Sr3NiN2O (P4/mmm, tetragonal), in the Ba3NiN2O lattice; LDA; calculated band gap: 0.00 eV
MgCd3Zn2S6 (P3m1); DSH; calculated band gap: 3.04 eV
Ni0.5Mg0.5O (Fm-3m, cubic), randomly mixed alloy; HSE; calculated band gap: 4.87 eV
ScCrO3 (R-3); r²SCAN; calculated band gap: 2.87 eV
Ti4IrC2 (Cmcm, orthorhombic); r²SCAN; calculated band gap: 0.00 eV
delta′-niobium mononitride (P6_3/mmc, hexagonal), +1% isotropic strain within the (11-20) plane; HSE; calculated band gap: 0.00 eV; vs lab value: unstrained NbN (Fm-3m): band gap = 0 eV (a metal, no gap)
Zr5Ru6Sb (Immm, orthorhombic); r²SCAN; calculated band gap: 0.00 eV
CuSi2P3 (Imm2), -3% biaxial strain in the (100) plane, other dimensions held; GGA-PBEsol; calculated band gap: 0.00 eV
Ba3As2S8 (P-3m1, trigonal); PBE0-1/3; calculated band gap: 3.61 eV
Sr2MgH6 (P-3m1, trigonal); HSE; calculated band gap: 3.73 eV
TlYTe4 (P4/nbm); HSE; calculated band gap: 0.52 eV
Bi2GeTeO8 (P2/c); HSE; calculated band gap: 2.39 eV
Ga2AlNAs2 (P3m1), on the lattice of Ga2AlNP2; LDA; calculated band gap: 0.00 eV
MgZn3Sb8O16 (C222, orthorhombic); HSE; calculated band gap: 3.47 eV
Mg2In2S5 (P-3m1); DD-RSH-CAM with spin-orbit coupling; calculated band gap: 2.67 eV
Ba2CaCr2O6 (I4/mmm, tetragonal); HSE; calculated band gap: 2.12 eV
CaMg3La2 (P4/mmm, tetragonal); HSE; calculated band gap: 0.00 eV
Li4US4 (C2/m, monoclinic); HSE; calculated band gap: 2.51 eV
CoGa2O4 (Fd-3m); HSE; calculated band gap: 3.57 eV; vs lab value: optical gap = 3.55 eV (spinel, single crystal, pseudo-direct, optical absorption)
Co2PdNi2 (C2/m, monoclinic); PBEsol+DMFT; calculated band gap: 0.00 eV
Ga3InN4 (R3m, rhombohedral); HSE; calculated band gap: 1.72 eV; vs lab value: In0.25Ga0.75N (alloy, wurtzite, P63mc): band gap = 2.71 eV (film, spectroscopic ellipsometry)
Li4Cu(C6H4O3N)4(OH)·3H2O (P1); DD-r2SCANH with spin-orbit coupling; calculated band gap: 4.77 eV
Zr2OsSi2 (C2/m, monoclinic); HSE03; calculated band gap: 0.00 eV
Ba2SnS4 (Ama2, orthorhombic); HSE; calculated band gap: 3.56 eV